First-principles data

formula & symmetry & case & method & calculated band gap [eV] & experiment \\
\hline
LiBaVO$_4$ & P6$_3$ & - & DFT-HSE06 & 5.54 & - \\
In2GeSiO6 & C2 & - & DFT-HSE06 & 3.26 & - \\
β-Cu2HgI4 & I-42m & - & DFT-HSE06 & 1.79 & Cu2HgI4 (I-42m): band gap 1.96 eV (film, optical measurement) \\
Ti$_2$SiN & R-3m & biaxially strained by +1.5% in the (11-20) plane & TPSS & 0.00 & - \\
CuIrTe$_2$ & P3m1 & - & r2SCAN+D4 & 0.00 & - \\
Ag & Fm-3m & - & revTPSS & 0.00 & band gap 0 eV (a metal, no gap) \\
K$_4$BrF$_3$ & Pm-3m & - & DFT (LDA) & 4.94 & - \\
ε-gallium selenide & - & - & r2SCAN+rVV10 & 1.43 & band gap 1.98 eV (modulated reflectance at room temperature) \\